Computed values

According to r2SCAN, K6MgO4 (P63mc) has a shear modulus of 20.2 GPa, a Young's modulus of 51.8 GPa, a Poisson ratio of 0.28, a density of 2.64 g/cm³, a hydrostatic bulk modulus of 39.1 GPa and a universal anisotropy index of 0.04. At the r2SCAN level, EuBi2O4Br (P4/mmm, #123) shows a shear modulus of 39.0 GPa, a Young's modulus of 98.9 GPa, a Poisson ratio of 0.27, a density of 8.33 g/cm³, a hydrostatic bulk modulus of 64.0 GPa and a universal anisotropy index of 1.5. At the r2SCAN level, Cu2C3N3H3I2 (Cmc21) shows a shear modulus of 9.9 GPa, a Young's modulus of 24.8 GPa, a Poisson ratio of 0.25, a density of 3.69 g/cm³, a hydrostatic bulk modulus of 16.7 GPa and a universal anisotropy index of 0.22. At the r2SCAN level, YZn10Ga2 (Fmmm, #69) shows a shear modulus of 41.5 GPa, a Young's modulus of 107 GPa, a Poisson ratio of 0.29, a density of 7.24 g/cm³, a hydrostatic bulk modulus of 85.6 GPa and a universal anisotropy index of 0.57. At the r2SCAN level, Ti4BN3 (Cmcm) shows a shear modulus of 186 GPa and a Young's modulus of 453 GPa. According to r2SCAN, LaSbO (I4/mmm, #139) has a shear modulus of 34.6 GPa, a Young's modulus of 90.6 GPa, a Poisson ratio of 0.31, a density of 6.34 g/cm³, a hydrostatic bulk modulus of 77.9 GPa and a universal anisotropy index of 1.7. At the r2SCAN level, Sc2RuGeSi (C2/m, #12) shows a shear modulus of 71.8 GPa, a Young's modulus of 181 GPa, a Poisson ratio of 0.26, a density of 5.54 g/cm³, a hydrostatic bulk modulus of 124 GPa and a universal anisotropy index of 0.17. According to r2SCAN, TiCu4Al (Cmmm, #65) has a shear modulus of 61.2 GPa, a Young's modulus of 162 GPa, a Poisson ratio of 0.33, a density of 7.20 g/cm³, a hydrostatic bulk modulus of 155 GPa and a universal anisotropy index of 4.4. At the r2SCAN level, Ca2Rh3P (R-3m, #166) shows a shear modulus of 53 GPa and a Young's modulus of 141 GPa. According to r2SCAN, Ge2SiO6 (P4_2/mnm, #136) has a shear modulus of 171 GPa and a Young's modulus of 423 GPa. According to r2SCAN, CoPt4 (R-3m, #166) has a shear modulus of 76.5 GPa, a Young's modulus of 209 GPa, a Poisson ratio of 0.36, a density of 19.1 g/cm³, a hydrostatic bulk modulus of 252 GPa and a universal anisotropy index of 1.6. According to r²SCAN+U, ZnCrSiO5 (P-1, #2) has a shear modulus of 71.2 GPa, a Young's modulus of 182 GPa, a Poisson ratio of 0.28, a density of 4.39 g/cm³, a hydrostatic bulk modulus of 127 GPa and a universal anisotropy index of 1.4. At the r2SCAN level, BaLa4Si3O13 (P2_1/m, #11) shows a shear modulus of 48 GPa and a Young's modulus of 126 GPa. According to r2SCAN, MgCu2P4 (Fddd, #70) has a shear modulus of 44.6 GPa, a Young's modulus of 115 GPa, a Poisson ratio of 0.29, a density of 3.94 g/cm³, a hydrostatic bulk modulus of 90.9 GPa and a universal anisotropy index of 0.39. According to r2SCAN, Zr2CoCuGe2 (P3m1, #156) has a shear modulus of 87.9 GPa, a Young's modulus of 220 GPa, a Poisson ratio of 0.25, a density of 7.77 g/cm³, a hydrostatic bulk modulus of 147 GPa and a universal anisotropy index of 0.13. According to r2SCAN, LaCoNi (Imma) has a shear modulus of 32.2 GPa, a Young's modulus of 85.8 GPa, a Poisson ratio of 0.33, a density of 7.28 g/cm³, a hydrostatic bulk modulus of 83.5 GPa and a universal anisotropy index of 0.17. At the r²SCAN+rVV10 level, ZnBeTe2 (Cm, #8) shows a shear modulus of 31.7 GPa, a Young's modulus of 80.0 GPa, a Poisson ratio of 0.26, a density of 5.43 g/cm³, a hydrostatic bulk modulus of 55.9 GPa and a universal anisotropy index of 0.22. According to r2SCAN, Ag2AuV3S6 (P-62m, #189) has a shear modulus of 40.8 GPa, a Young's modulus of 104 GPa, a Poisson ratio of 0.27, a density of 6.06 g/cm³, a hydrostatic bulk modulus of 64.3 GPa and a universal anisotropy index of 3.4. At the r2SCAN level, AgAlI4 (I-4) shows a shear modulus of 5 GPa and a Young's modulus of 12 GPa. Experiment gives Ca3(PO4)2 (R-3m) a density of 3.47 g/cm³ (tuite) and a bulk modulus of 100.2 GPa (powder, 300 K, synchrotron XRD in diamond-anvil cell to 40 GPa). Experiment gives Ca3(PO4)2 (hexagonal, R3c) a Young's modulus of 100 GPa (ceramic). At the r2SCAN level, Ca3(PO4)2 (R-3m) shows a shear modulus of 49.3 GPa, a Young's modulus of 129 GPa, a Poisson ratio of 0.31, a density of 3.48 g/cm³, a hydrostatic bulk modulus of 112 GPa and a universal anisotropy index of 0.58. At the r2SCAN level, Mo2Ir2PtB5 (Amm2, #38) shows a shear modulus of 120 GPa and a Young's modulus of 317 GPa. According to r2SCAN, TaRhP (Pnma) has a shear modulus of 82 GPa and a Young's modulus of 224 GPa. According to r2SCAN, BaCaTa2O7 (Immm, #71) has a shear modulus of 75.7 GPa, a Young's modulus of 192 GPa, a Poisson ratio of 0.27, a density of 7.00 g/cm³, a hydrostatic bulk modulus of 133 GPa and a universal anisotropy index of 0.94. At the r2SCAN level, Y3CoGa5 (P-62m, #189) shows a shear modulus of 62.9 GPa, a Young's modulus of 153 GPa, a Poisson ratio of 0.22, a density of 6.51 g/cm³, a hydrostatic bulk modulus of 89.8 GPa and a universal anisotropy index of 0.30.